| Formula | Space group | Case | Functional | Remark | Result | expt. |
|---|---|---|---|---|---|---|
| Al2TaNbO8 | Cm | neutral O vacancy (site 6 of 8), 36-atom cell | HSE06 | - | theoretical widest band gap in the vicinity of the Fermi level 3.385 eV; theoretical energy of the lowest unoccupied state relative to the highest occupied state 2.176 eV; total magnetization of the cell 2 μ_B; largest on-site spin moment 0.537 μ_B | - |
| HgZn2Te3 | Cm | - | HSE06 | - | theoretical widest band gap in the vicinity of the Fermi level 1.290 eV; theoretical energy of the lowest unoccupied state relative to the highest occupied state 1.290 eV | - |
| Ga₃AlN₄ | Pmm2, no. 25 | neutral V_Ga (site 1 of 2), 32-site supercell | HSE06 | - | theoretical widest band gap in the vicinity of the Fermi level 1.458 eV; theoretical energy of the lowest unoccupied state relative to the highest occupied state 1.033 eV; total magnetization of the cell 3 μ_B; largest on-site spin moment 0.623 μ_B | Ga3AlN4 (alloy, P63mc): band gap 3.95 eV (film, 106 nm, 300 K, spectroscopic ellipsometry) |
| BiNbO4 | P-1 | Mo substituting for Bi (6-fold site), 1 in 4 | B3PW91 | - | theoretical widest band gap in the vicinity of the Fermi level 2.517 eV; theoretical energy of the lowest unoccupied state relative to the highest occupied state 2.517 eV; total magnetization of the cell 3 μ_B; largest on-site spin moment 2.494 μ_B | BiNbO4 (P-1): optical gap 3.36 eV (at an unstated temperature, by diffuse reflectance, on a polycrystal) |
| hafnium germanate | C2/c, no. 15 | In_Hf, 1 of 4 replaced | DD-PBE0 | doubtful: a hybrid seldom loses a moment, so this one has probably kept a false state from its start | theoretical widest band gap in the vicinity of the Fermi level 5.218 eV; theoretical energy of the lowest unoccupied state relative to the highest occupied state 0.000 eV; total magnetization of the cell 0.000 μ_B; largest on-site spin moment 0.000 μ_B | - |
| wurtz-stannite Ag₂CdSnS₄ | - | Nb_Sn, 1 of 4 replaced | revM06 | doubtful | theoretical widest band gap in the vicinity of the Fermi level 2.126 eV | - |
| Ba₂OFAt | C2/m, no. 12 | La_Ba (5-fold site), 1 of 12 replaced | HSE06 | doubtful: the moment doesn't fit the electron count, so bands are partly filled on this k-mesh | theoretical widest band gap in the vicinity of the Fermi level 3.433 eV; theoretical energy of the lowest unoccupied state relative to the highest occupied state 0.000 eV; total magnetization of the cell 0.750 μ_B; largest on-site spin moment 0.038 μ_B | - |
| CsClF₂ | Pnnm, no. 58 | neutral V_F, 32-site supercell | r²SCAN | - | theoretical widest band gap in the vicinity of the Fermi level 2.171 eV; theoretical energy of the lowest unoccupied state relative to the highest occupied state 2.025 eV | - |
| CaIrO3-type manganese metagermanate | - | neutral Ge_Mn, 30-site supercell | HSE06 | not the ground state | theoretical widest band gap in the vicinity of the Fermi level 2.719 eV; theoretical energy of the lowest unoccupied state relative to the highest occupied state 2.719 eV; total magnetization of the cell 25 μ_B; largest on-site spin moment 4.596 μ_B | - |
| In2Ga5P2As5 | P1 | Cd substituting for In (next to 4 As), 1 in 4 | PBEsol | - | theoretical widest band gap in the vicinity of the Fermi level 0.303 eV; theoretical energy of the lowest unoccupied state relative to the highest occupied state 0.000 eV | - |
| HfSn3S6Se2 | C2/m | - | BLYP | - | theoretical widest band gap in the vicinity of the Fermi level 0.346 eV; theoretical energy of the lowest unoccupied state relative to the highest occupied state 0.346 eV | - |
| BaLa2O4 | Fd-3m | Nd substituting for La, 1 in 8 | HSE06 | doubtful | theoretical widest band gap in the vicinity of the Fermi level 4.433 eV | - |
| SiGe | Pmma | Sb substituting for Si, 1 in 16 | PBEsol | - | theoretical widest band gap in the vicinity of the Fermi level 0.271 eV; theoretical energy of the lowest unoccupied state relative to the highest occupied state 0.000 eV | Si0.5Ge0.5 (alloy, amorphous): optical gap 1.43 eV (film, hydrogenated a-Si,Ge:H, about 50 at.% Ge, magnetron sputtered, Tauc plot) |
| Pb4Cd2S3Se3 | C2/m | neutral Cd vacancy, 36-atom cell | HSE06 | - | theoretical widest band gap in the vicinity of the Fermi level 0.766 eV; theoretical energy of the lowest unoccupied state relative to the highest occupied state 0.000 eV | - |
| K₂RuF₂Cl₄ | C2/m, no. 12 | - | HSE12 | doubtful | theoretical widest band gap in the vicinity of the Fermi level 2.859 eV | - |
| Rb₂ScAgF₆ | I4/mmm, no. 139 | - | LDA | - | theoretical widest band gap in the vicinity of the Fermi level 2.886 eV; theoretical energy of the lowest unoccupied state relative to the highest occupied state 2.886 eV | - |
| SrNi₂As₂O₈ | R3̄, no. 148 | N_O (4-fold site), 1 of 32 replaced | evGW0@r²SCAN | - | theoretical widest band gap in the vicinity of the Fermi level 3.412 eV; theoretical energy of the lowest unoccupied state relative to the highest occupied state 3.412 eV | - |
| ferroelectric lithium niobate | R3c, no. 161 | Ge_Nb, 1 of 8 replaced | r²SCANh | doubtful: the run may have ended in a false, metastable or unconverged electronic or spin state | theoretical widest band gap in the vicinity of the Fermi level 3.752 eV; theoretical energy of the lowest unoccupied state relative to the highest occupied state 0.000 eV | LiNbO3 (R3c): optical gap 3.9 eV (single crystal, 298 K, approximate, absorption edge near 320 nm, undoped, unreduced) |
| ScInAl2N4 | P3m1 | neutral In-on-Sc antisite (site 2 of 2), 48-atom cell | MN15 | - | theoretical widest band gap in the vicinity of the Fermi level 3.573 eV; theoretical energy of the lowest unoccupied state relative to the highest occupied state 3.573 eV | - |
| alpha-BaZrP₂O₈ | C2/m, no. 12 | S_O (site 2 of 3), 1 of 32 replaced | HISS | - | theoretical widest band gap in the vicinity of the Fermi level 5.893 eV; theoretical energy of the lowest unoccupied state relative to the highest occupied state 5.893 eV | - |
| Na₂YInI₆ | R3, no. 146 | neutral In_Na (site 1 of 2), 30-site supercell | PBEsol | - | theoretical widest band gap in the vicinity of the Fermi level 1.962 eV; theoretical energy of the lowest unoccupied state relative to the highest occupied state 1.962 eV | - |
| LiF₂H | P6₃/mmc, no. 194 | neutral V_F, 32-site supercell | WC | - | theoretical widest band gap in the vicinity of the Fermi level 2.652 eV; theoretical energy of the lowest unoccupied state relative to the highest occupied state 2.652 eV | - |
| AlN | P42/mnm | In substituting for Al, 1 in 32 | r²SCAN0 | - | theoretical widest band gap in the vicinity of the Fermi level 6.022 eV; theoretical energy of the lowest unoccupied state relative to the highest occupied state 6.022 eV | undoped AlN (phase not stated): band gap 6.2 eV (298 K, second group's measurement, ±0.1 eV, optical absorption) |
| magnesium heptaboride | Imma, no. 74 | Ge_B (site 5 of 5), 1 of 56 replaced | HSE06 | doubtful: the cell isn't fully relaxed | theoretical widest band gap in the vicinity of the Fermi level 1.865 eV; theoretical energy of the lowest unoccupied state relative to the highest occupied state 0.000 eV | undoped MgB7 (Imma): band gap 1.9 eV (single crystal, UV-vis spectroscopy) |
| BiAsSe₃ | - | neutral V_Se (next to 3 As) in a sheet, 45-site supercell | WC | - | theoretical widest band gap in the vicinity of the Fermi level 0.749 eV; theoretical energy of the lowest unoccupied state relative to the highest occupied state 0.000 eV | - |
| Lu2Te3 | R-3 | neutral Te vacancy, 30-atom cell | DD-r²SCANH | - | theoretical widest band gap in the vicinity of the Fermi level 0.870 eV; theoretical energy of the lowest unoccupied state relative to the highest occupied state 0.862 eV | - |
| Hf₄ZrS₁₀ | P3̄m1, no. 164 | - | HSE06+D3(BJ) | - | theoretical widest band gap in the vicinity of the Fermi level 1.677 eV; theoretical energy of the lowest unoccupied state relative to the highest occupied state 1.677 eV | - |
| cesium pentafluoroaluminate | P4/mmm, no. 123 | Ga_Al, 1 of 4 replaced | HSE06 | - | theoretical widest band gap in the vicinity of the Fermi level 7.668 eV; theoretical energy of the lowest unoccupied state relative to the highest occupied state 7.668 eV | - |
| ScAl₂N₃ | I4̄m2, no. 119 | Si_Al, 1 of 10 replaced | optB88-vdW | - | theoretical widest band gap in the vicinity of the Fermi level 2.317 eV; theoretical energy of the lowest unoccupied state relative to the highest occupied state 0.000 eV | - |
| MgZn₃O₄ | I4/mmm, no. 139 | neutral V_Zn (site 1 of 2), 40-site supercell | r²SCAN | - | theoretical widest band gap in the vicinity of the Fermi level 2.405 eV; theoretical energy of the lowest unoccupied state relative to the highest occupied state 0.000 eV | Mg0.25Zn0.75O (alloy, wurtzite, P63mc): band gap 3.8 eV (film, 300 K, optical absorption) |
| strontium hafnate | Cmcm, no. 63 | Na_Sr (8-fold site), 1 of 8 replaced | rev-vdW-DF2 | - | theoretical widest band gap in the vicinity of the Fermi level 4.144 eV; theoretical energy of the lowest unoccupied state relative to the highest occupied state 0.000 eV | undoped SrHfO3 (cubic perovskite, Pm-3m): band gap 6.1 eV |
| HgAsP | P3m1, no. 156 | Te_P, 1 of 9 replaced | HSE06+D3(BJ) | - | theoretical widest band gap in the vicinity of the Fermi level 0.376 eV; theoretical energy of the lowest unoccupied state relative to the highest occupied state 0.000 eV | - |